{"formula": "Mo4ZrN4 (molybdenum zirconium nitride)", "sg": "I4/m, no. 87", "xc": "SevenNet-l3i5 (machine-learned potential)", "mean atomic volume [Å³/atom]": 11.5}
{"formula": "YNi2Ga5", "sg": "Immm", "xc": "r2SCAN meta-GGA", "mean atomic volume [Å³/atom]": 16.0}
{"formula": "intermetallic CaIrGaSn", "sg": "Cmc2_1, no. 36", "xc": "HSE06 hybrid DFT", "mean atomic volume [Å³/atom]": 20.7}
{"formula": "MgCu4Sn", "sg": "F-43m", "xc": "SCAN+rVV10", "mean atomic volume [Å³/atom]": 13.9}
{"formula": "LaCdGa2Al4", "sg": "P4/mmm", "xc": "vdW-DF-C09", "mean atomic volume [Å³/atom]": 20.6}
{"formula": "intermetallic ScZn2Ga", "sg": "Cm, no. 8", "xc": "r2SCAN meta-GGA", "mean atomic volume [Å³/atom]": 16.6}
{"formula": "Be3HgSe4 (beryllium mercury selenide)", "sg": "P-43m, no. 215", "xc": "GFN1-xTB (tight binding)", "mean atomic volume [Å³/atom]": 19.3}
{"formula": "intermetallic YNi3Cu2", "sg": "P6/mmm, no. 191", "case": "(0001) plane strained biaxially by +1.5%", "xc": "r2SCAN+rVV10", "mean atomic volume [Å³/atom]": 13.8}
{"formula": "HfAsTe", "sg": "Immm", "xc": "r2SCAN+rVV10", "mean atomic volume [Å³/atom]": 22.2}
{"formula": "Sc2Hf4Ta3", "sg": "P63/mcm", "xc": "DFT (PBEsol)", "mean atomic volume [Å³/atom]": 20.3}
{"formula": "NaCdAsO4", "sg": "I-4", "xc": "SevenNet-l3i5 (machine-learned potential)", "mean atomic volume [Å³/atom]": 17.3, "observed": "NaCdAsO4 (Pnma): volume 13.66 Å³/atom (293 K, diffraction)"}
{"formula": "HfTi2PdNi3P4", "sg": "Pm, no. 6", "xc": "DFT (PBEsol)", "mean atomic volume [Å³/atom]": 13.9}
{"formula": "Dy2S3", "sg": "R-3c", "xc": "r2SCAN meta-GGA", "mean atomic volume [Å³/atom]": 25.2, "observed": "Dy2S3 (Pnma): volume 21.38 Å³/atom (diffraction)"}
{"formula": "epsilon-Au3In", "case": "(001) plane strained biaxially by +0.75%", "xc": "r2SCAN meta-GGA", "mean atomic volume [Å³/atom]": 18.5, "observed": "unstrained Au3In (Pmmn): volume 17.98 Å³/atom (diffraction)"}
{"formula": "vanadium(II) phosphate", "sg": "P4_332, no. 212", "xc": "r2SCAN meta-GGA", "mean atomic volume [Å³/atom]": 10.3}
{"formula": "La3CoGa3Ge2", "sg": "P-62m", "xc": "r2SCAN meta-GGA", "mean atomic volume [Å³/atom]": 22.1}
{"formula": "Ca6Au2P", "sg": "P21/c", "xc": "r2SCAN meta-GGA", "mean atomic volume [Å³/atom]": 31.3}
{"formula": "Cu2AuAlS4 (copper gold aluminum sulfide)", "sg": "I-42m, no. 121", "xc": "r2SCAN meta-GGA", "mean atomic volume [Å³/atom]": 19.0}
{"formula": "YCo3B2 (yttrium cobalt boride)", "sg": "P6/mmm, no. 191", "case": "external pressure of 10 GPa", "xc": "PET-OMat-S (machine-learned potential)", "mean atomic volume [Å³/atom]": 10.4, "observed": "YCo3B2 (P6/mmm) at ambient pressure: volume 11.11 Å³/atom (diffraction)"}
{"formula": "intermetallic LaMnPb", "sg": "P4/nmm, no. 129", "xc": "DFT (PBEsol)", "remark": "not the ground state", "mean atomic volume [Å³/atom]": 25.9}
{"formula": "intermetallic Ta5MnRu6", "sg": "Immm, no. 71", "xc": "r2SCAN meta-GGA", "mean atomic volume [Å³/atom]": 15.4}
{"formula": "zinc pyroarsenate", "sg": "C2/m, no. 12", "case": "external pressure of 15 GPa", "xc": "r2SCAN meta-GGA", "mean atomic volume [Å³/atom]": 10.7, "observed": "Zn2As2O7 (C2/c) at ambient pressure: volume 12.13 Å³/atom (240 K, diffraction)"}
{"formula": "Sr3InO (strontium indium oxide)", "sg": "Pm-3m, no. 221", "xc": "r2SCAN+rVV10", "mean atomic volume [Å³/atom]": 27.8}
{"formula": "Pt3In0.25Zn0.75", "sg": "Pm-3m", "case": "random alloy", "xc": "r2SCAN meta-GGA", "mean atomic volume [Å³/atom]": 15.1}
{"formula": "tantalum(IV) chloride", "sg": "C2/m, no. 12", "xc": "DFT (PBE)", "mean atomic volume [Å³/atom]": 31.5, "observed": "volume 24.57 Å³/atom (diffraction)"}
{"formula": "calcium hydride iodide", "sg": "P4/nmm, no. 129", "xc": "r2SCAN+rVV10", "mean atomic volume [Å³/atom]": 23.4, "observed": "volume 24.70 Å³/atom (diffraction)"}
{"formula": "RbKAu2SeS", "sg": "Amm2, no. 38", "case": "(001) plane strained biaxially by -0.5%", "xc": "DFT (PBEsol)", "mean atomic volume [Å³/atom]": 29.3}
{"formula": "Rb3K2As4 (rubidium potassium arsenide)", "sg": "C2/m, no. 12", "xc": "r2SCAN+rVV10", "mean atomic volume [Å³/atom]": 33.7}
{"formula": "Ba2B10O17", "sg": "P-1", "xc": "r2SCAN+rVV10", "mean atomic volume [Å³/atom]": 10.5, "observed": "volume 10.64 Å³/atom (296 K, diffraction)"}
{"formula": "Au2S", "sg": "P4/nmm", "xc": "r2SCAN+rVV10", "mean atomic volume [Å³/atom]": 22.5, "observed": "Au2S (Pn-3m): volume 21.09 Å³/atom (diffraction)"}
{"formula": "intermetallic Ca3Ga2Sn4", "sg": "C2/m, no. 12", "xc": "r2SCAN meta-GGA", "mean atomic volume [Å³/atom]": 27.0}
{"formula": "Magnéli phase V8O15", "xc": "r2SCAN meta-GGA", "mean atomic volume [Å³/atom]": 9.9, "observed": "volume 9.90 Å³/atom (diffraction)"}